{"formula": "trigonal ULi₄K₂O₆", "sg": "P3̄m1", "xc": "DFT-r2SCAN", "V_zz(K) [×10²¹ V/m²]": -0.47, "EFG asymmetry (K)": 0.00, "size of the K NMR quadrupolar coupling C_Q [MHz]": 0.685, "maximum potassium nuclear quadrupole resonance (NQR) frequency [MHz]": 0.343, "V_zz(U) [×10²¹ V/m²]": 29.2, "EFG asymmetry (U)": 0.00}
{"formula": "rhombohedral K₂TiI₆O₁₈", "sg": "R3̄", "xc": "DFT-r2SCAN", "average on-site force constant of K [N/m]": 32, "average on-site force constant of Ti [N/m]": 311, "average on-site force constant of I [N/m]": 576, "average on-site force constant of O [N/m]": 210}
{"formula": "MnSnF6", "sg": "Fm-3m", "xc": "r2SCAN+U", "volume per atom [Å³ per atom]": 16.9, "experimental value": "MnSnF6 (R-3): volume 14.93 Å³/atom (diffraction)"}
{"formula": "orthorhombic AlPd₃Y₄", "sg": "Pmm2", "xc": "DFT-r2SCAN", "incompressibility [GPa]": 80}
{"formula": "tetragonal NaFrH₂", "sg": "P4/nmm", "case": "neutral point defect V_{H} (4-fold site), 32 atoms per supercell, pure elements as reference", "xc": "AM05", "remark": "doubtful: it includes the strain energy of another functional's geometry", "formation energy [eV]": 0.85}
{"formula": "monoclinic TaMg₂N₃", "sg": "C2/m", "case": "point defect V_{N}, 8j position, fractional coordinates 0.25, 0.17, 0.27, at the defect's most favourable allowed chemical potentials", "xc": "r2SCAN with HSE06 band edges", "remark": "further charges may be stable", "defect formation energy at mid-gap [eV]": -0.62}
{"formula": "monoclinic GaPbF₇", "sg": "P2₁", "xc": "DFT-HSE06", "calculated VBM–CBM gap [eV]": 3.48}
{"formula": "Nb3Ru", "sg": "P4/mmm", "case": "(221) surface", "xc": "DFT-r2SCAN", "work function [eV]": 4.37}